Computed values

| formula | symmetry | functional | estimated energy of Ce³⁺'s lowest 4f-5d absorption [eV] |
|---|---|---|---|
| rhombohedral Sr$_{6}$MgHfB$_{6}$O$_{18}$ | #148 | r²SCAN+U ΔSCF, scaled to measurement | 4.06 |
| triclinic Ca$_{3}$Ba$_{2}$Si$_{2}$N$_{6}$ | #2 | r²SCAN+U ΔSCF, scaled to measurement | 1.65 |
| orthorhombic AlLaSrBaO$_{5}$ | #46 | PBEsol ΔSCF, scaled to measurement | 2.85 |
| monoclinic Al$_{9}$Gd$_{6}$SiO$_{23}$N | #5 | r²SCAN+U ΔSCF, scaled to measurement | 1.89 |
| Li2LuSiN3 | C2/m | r²SCAN+U ΔSCF, scaled to measurement | 2.16 |
| rhombohedral CaCN$_{2}$ | #166 | r²SCAN+U ΔSCF, scaled to measurement | 2.95 |
| CaAlO(BO3) | Ccc2 | PBEsol ΔSCF, scaled to measurement | 3.70 |